Task: estimate the PBEsol+DMFT result for the neutral S vacancy (site 6 of 8) in vanadium tungsten molybdenum sulfide V2WMoS8 (P3m1) (36-atom supercell).
Answer: maximum long-time d-shell magnetic moment in the paramagnetic phase 0.485 μ_B and largest unscreened (instantaneous) d-shell local moment 1.809 μ_B

Task: estimate the HISS+SOC result for C25H20BrNO3 (P1).
Answer: theoretical min. direct gap 4.706 eV

Task: estimate the hybrid DFT (HSE06) result for Ba7Cu8O48PtSi16 (P1) (remark: the magnetic order is undecided).
Answer: maximum on-site magnetic moment 0.75 μ_B, μ_0M 0.02 T and E(lowest non-FM order) − E(FM) -3 meV per magnetic atom

Q: What does DFT (r2SCAN) give for the yttrium copper tin sulfide YCuSnS3 (P21/m)?
A: The shear modulus G is 22.8 GPa, the E-modulus is 58.2 GPa, the transverse contraction ratio is 0.28, the ρ is 4.60 g/cm^3, the bulk modulus (K) is 43.2 GPa and the universal anisotropy index A^U is 1.6.

Task: estimate the r2SCAN+rVV10 result for La6CBi3 (P21/c).
Answer: theoretical E_gap 0.00 eV

Q: What does DFT (r2SCAN) give for O12P3TaTi (R3c)?
A: The principal component of the electric field gradient at the titanium site is 0.49 ×10²¹ V/m², the η_Q(Ti) is 0.00, the Ti NQCC (absolute value) is 2.91 MHz, the highest-frequency Ti NQR line is 0.624 MHz, the principal component of the electric field gradient at the tantalum site is 5.19 ×10²¹ V/m² and the η_Q(Ta) is 0.00.

Q: What does r2SCAN+rVV10 give for C5H9N3 (P212121)?
A: The mean atomic volume is 8.0 Å3/atom.
As measured, C5H9N3 (P212121) has a volume of 8.46 Å³/atom (120 K, diffraction).

Q: What does DD-RSH-CAM give for O vacancy in La2Ti2O7 (P21) (site 2a at 0.4 0.76 0.06) (remark: further charges may be stable)?
A: The 0–0 transition energy for hole capture starting from charge state +1 is 4.30 eV, the Franck–Condon shift for hole capture at charge +1 is 1.29 eV, the average phonon energy ⟨ħω⟩ for hole trapping at a defect of charge +1 is 73 meV, the lower bound on the electron–phonon coupling strength (Huang–Rhys S) for hole capture at defect charge +1 is 17.6, the classical barrier for nonradiative hole capture in charge state +1 is 1.76 eV and the emission peak energy for radiative hole capture in charge state +1 is 3.01 eV.

Q: What does PBEsol+DMFT give for HfPdGa2 intermetallic (P4/mmm)?
A: The maximum long-time d-shell magnetic moment in the paramagnetic phase is 0.029 μ_B, the largest unscreened (instantaneous) d-shell local moment is 0.805 μ_B and the effective mass enhancement is 1.013.

Task: estimate the DFT (r2SCAN) result for the neutral N self-interstitial in titanium vanadium chromium nitride Ti4VCrN6 (C2/m) (24-atom supercell) (remark: doubtful).
Answer: largest displacement of a host atom 0.632 Å

Q: What does DFT (r2SCAN) give for Ba2Rh2In3 intermetallic (C2/m)?
A: The N_5d(E_F) of Ba in states/(eV·Ba atom) is 0.36, the N_4d(E_F) of Rh in states/(eV·Rh atom) is 0.35, the N_5s(E_F) of In in states/(eV·In atom) is 0.037 and the N_5p(E_F) of In in states/(eV·In atom) is 0.37.

Task: estimate the hybrid DFT (HSE06) result for InCl2 (Pnna).
Answer: theoretical minimum direct energy gap 3.41 eV and theoretical E_g (with SOC) 3.41 eV